First-principles data

crystal & space group & case & experiment & theory & remark & result \\
\hline
CsCl-type YRh & - & at: M & - & r2SCAN, harmonic & - & lowest optical phonon at Γ (negative if imaginary) by r2SCAN 144 cm⁻¹; highest phonon at Γ without the LO shift by r2SCAN 144 cm⁻¹; lowest phonon among the waves that double the cell (negative if imaginary) by r2SCAN 87 cm⁻¹; most imaginary phonon (negative, or 0 if there is none) by r2SCAN 0 cm⁻¹; top of the phonon spectrum by r2SCAN 214 cm⁻¹; mean phonon frequency by r2SCAN 128 cm⁻¹ \\
rock-salt HfN & - & - & volume = 11.53 Å³/atom (diffraction) & PBE & - & volume 12 Å³ per atom \\
LiLuO$_2$ & Pmmn, no. 59 & - & - & PBE0 & - & formation energy -3.0 eV per atom \\
NaI$_7$O$_{18}$ & P3, no. 143 & - & - & r2SCAN+rVV10 & - & energy above competing phases 38 meV/atom \\
LaOCl & P4/nmm & - & - & PBEsol+D3 & doubtful & hole mass (harmonic mean over directions) 1.496 m_e \\
Ga$_5$AlAs$_6$ & P3m1, no. 156 & (0001)-plane biaxial strain: +2.4% & - & HSE06@PBE & - & theoretical band gap 0.8 eV \\
RbTaTe$_3$ & P6$_3$/mmc, no. 194 & - & - & r²SCAN & - & magnetic moment 0.0 μB per atom \\
TiNb$_2$C$_3$ & P-3m1, no. 164 & - & - & PET-MAD-S 1.6 (machine-learned potential) & - & bulk modulus 240 GPa \\
zinc-blende GaP & F-43m, no. 216 & under 4 GPa & GaP (F-43m) at ambient pressure: hole mass = 0.5 m_e (mean value) & LDA & - & hole mass (harmonic mean over directions) 0.215 m_e \\
tetragonal TlS & I4/mcm, no. 140 & - & density = 7.61 g/cm³ (tetragonal) & r²SCAN & - & density 7.34 g/cm³; energy above competing phases 11 meV/atom; cohesive energy 2.84 eV/atom \\
TaPd$_2$ & Immm, no. 71 & - & - & phonons alone in PBEsol, at 300 K & - & mean free path of electrons at 300 K 8.4 nm \\
body-centered cubic Na & - & - & a = 4.291 Å (bcc, 293 K) & PBEsol & doubtful & lattice constant a 4.176 Å; mean distance to the nearest neighbour 3.617 Å; shortest distance from Na to its first shell of neighbours 3.617 Å; longest distance from Na to its first shell of neighbours 3.617 Å \\
Cs$_2$Fe(SO$_4$)F$_2$ & P2$_1$, no. 4 & - & - & r2SCAN+U & - & density 3.85 g/cm³; energy above competing phases 33 meV/atom \\
NiSi$_2$ & I4/mcm, no. 140 & - & NiSi2 (C1 (CaF2 type), Fm-3m): density = 4.84 g/cm³ & PBEsol & - & density 5.221 g/cm³; mean distance to the nearest neighbour 2.404 Å; lattice constant a 5.498 Å; lattice constant c 4.834 Å; mean distance from the Ni site to its 10 nearest neighbours 2.407 Å \\
Ti3InO & Pm-3m & - & - & PBE & - & magnetic moment 0.3 μB per atom \\
cubic Mg$_2$Si & - & +1% equibiaxial strain in (110), other strain components zero & unstrained Mg2Si (antifluorite, Fm-3m): band gap = 0.77 eV (0 K) & LDA & doubtful: the gap is so narrow that the bands may be crossed or inverted & theoretical band gap 0.1 eV \\
ordered Sn$_{0.5}$Ge$_{0.5}$S & P2$_1$/m, no. 11 & - & - & rev-vdW-DF2 & - & volume 23 Å³ per atom \\
Rb$_2$CuAuBr$_6$ & C2/m, no. 12 & - & - & HSE06 & - & magnetic moment 0.0 μB per atom \\
B2 NiAl & - & - & - & r2SCAN+rVV10 & - & density of states within about 0.2 eV of the Fermi level 0.399 states/eV per atom; mean Fermi velocity 7.224 10⁵ m/s \\
SnS:Tl ([Tl] = 10^18.72 cm⁻³, growth temperature 700 °C, anion share 1) & - & - & - & r2SCAN & - & log10 of the holes per cm³ 20.41; log10 of the compensating charge per cm³ 15.35 \\
BaScCu$_4$ & P6/mmm, no. 191 & (0001) slab & - & r²SCAN & - & surface energy 0.8 J/m² \\
LaTe & P6$_3$/mmc, no. 194 & - & - & PBEsol & - & density of states within about 0.2 eV of the Fermi level 0.747 states/eV per atom; Drude plasma energy (mean over directions) 3.028 eV; Drude plasma energy (in the basal plane) 2.623 eV; Drude plasma energy (along c) 3.708 eV; resistivity times mean free path, ρλ (mean over directions) 22.91 10⁻¹⁶ Ω m²; resistivity times mean free path, ρλ (in the basal plane) 32.84 10⁻¹⁶ Ω m² \\
PdSeCl & P-1, no. 2 & - & - & r2SCAN+rVV10 & - & volume 22 Å³ per atom \\
Pd$_2$Cd$_2$In & P4/mbm, no. 127 & - & - & PET-OMAD, quasi-harmonic to first order (on a structure that the potential relaxed and DFT didn't) & - & mean linear thermal expansion at 300 K by a learned potential 19.3 10⁻⁶/K; thermal expansion along a at 300 K by a learned potential -4.0 10⁻⁶/K; thermal expansion along b at 300 K by a learned potential -4.0 10⁻⁶/K; thermal expansion along c at 300 K by a learned potential 66.0 10⁻⁶/K \\